Within r2SCAN meta-GGA, Ir5In7 in I4mm is found to have a ΔE_hull of 51 meV/atom, a cohesion energy of 4.56 eV/atom, a density of states at the Fermi level of 0.64 per eV per atom, an unrenormalized Sommerfeld coefficient γ0 of 18.1 mJ/(mol K²), a calculated density of 12.22 g cm⁻³ and a formation energy with SOC of -0.189 eV/atom.
Ba6NiPt in P-31c, no. 163 was studied in r2SCAN meta-GGA, where its ΔE_hull equals 45 meV/atom, its cohesion energy equals 3.07 eV/atom, its density of states at the Fermi level equals 0.66 per eV per atom, its unrenormalized Sommerfeld coefficient γ0 equals 12.48 mJ/(mol K²), its calculated density equals 4.57 g cm⁻³ and its formation energy with SOC equals -0.231 eV/atom.
CoO6Pb2Zn in R3, no. 146 was studied in r2SCAN+U, where its ΔE_hull equals 58 meV/atom, its density of states at the Fermi level equals 0.03 per eV per atom, its unrenormalized Sommerfeld coefficient γ0 equals 0.8 mJ/(mol K²), its calculated density equals 8.64 g cm⁻³ and its formation energy with SOC equals -1.184 eV/atom.
Within r2SCAN meta-GGA, Rb2NaCaF6 in Fm-3m is found to have a ΔE_hull of 85 meV/atom, a cohesion energy of 3.97 eV/atom, a density of states at the Fermi level of 1.12 per eV per atom, an unrenormalized Sommerfeld coefficient γ0 of 26.4 mJ/(mol K²) and a calculated density of 3.33 g cm⁻³.
Within r2SCAN meta-GGA, LaRh3Si2 in P6/mmm, no. 191 is found to have a ΔE_hull of 44 meV/atom, a cohesion energy of 6.01 eV/atom, a density of states at the Fermi level of 0.23 per eV per atom, an unrenormalized Sommerfeld coefficient γ0 of 3.24 mJ/(mol K²) and a calculated density of 8.40 g cm⁻³. When LaRh3Si2 (Imma) is measured, the Sommerfeld coefficient is 3 mJ/(mol K²) (below about 7 K, from the heat capacity, on a polycrystal).
GePtZn in F-43m, no. 216 was studied in r2SCAN meta-GGA, where its ΔE_hull equals 31 meV/atom, its cohesion energy equals 4.07 eV/atom, its density of states at the Fermi level equals 0.39 per eV per atom, its unrenormalized Sommerfeld coefficient γ0 equals 2.76 mJ/(mol K²), its calculated density equals 10.68 g cm⁻³ and its formation energy with SOC equals -0.383 eV/atom.
Sr4CaAg2 in P21/m was studied in r2SCAN meta-GGA, where its ΔE_hull equals 66 meV/atom, its cohesion energy equals 2.25 eV/atom, its density of states at the Fermi level equals 0.86 per eV per atom, its unrenormalized Sommerfeld coefficient γ0 equals 14.21 mJ/(mol K²) and its calculated density equals 3.64 g cm⁻³.
Within r2SCAN meta-GGA, BInIr3 in R-3m, no. 166 is found to have a ΔE_hull of 31 meV/atom, a cohesion energy of 6.20 eV/atom, a density of states at the Fermi level of 0.53 per eV per atom, an unrenormalized Sommerfeld coefficient γ0 of 6.30 mJ/(mol K²), a calculated density of 16.15 g cm⁻³ and a formation energy with SOC of -0.186 eV/atom.
Zn7Ga6 in R-3m was studied in r2SCAN meta-GGA, where its ΔE_hull equals 115 meV/atom, its cohesion energy equals 1.99 eV/atom, its density of states at the Fermi level equals 0.31 per eV per atom, its unrenormalized Sommerfeld coefficient γ0 equals 9.4 mJ/(mol K²) and its calculated density equals 6.85 g cm⁻³.
Within r2SCAN meta-GGA, AlCoLa4 in F-43m, no. 216 is found to have a ΔE_hull of 41 meV/atom, a cohesion energy of 4.17 eV/atom, a density of states at the Fermi level of 1.01 per eV per atom, an unrenormalized Sommerfeld coefficient γ0 of 14.28 mJ/(mol K²) and a calculated density of 6.35 g cm⁻³.
Within r2SCAN meta-GGA, Ga2Mg3Rh in Immm, no. 71 is found to have a ΔE_hull of 53 meV/atom, a cohesion energy of 3.07 eV/atom, a density of states at the Fermi level of 0.44 per eV per atom, an unrenormalized Sommerfeld coefficient γ0 of 6.18 mJ/(mol K²) and a calculated density of 4.89 g cm⁻³.
Sn2Te3 in Pnma, no. 62 was studied in r2SCAN+rVV10, where its ΔE_hull equals 42 meV/atom, its cohesion energy equals 3.08 eV/atom, its density of states at the Fermi level equals 0.10 per eV per atom, its unrenormalized Sommerfeld coefficient γ0 equals 1.20 mJ/(mol K²), its calculated density equals 6.15 g cm⁻³ and its formation energy with SOC equals -0.187 eV/atom.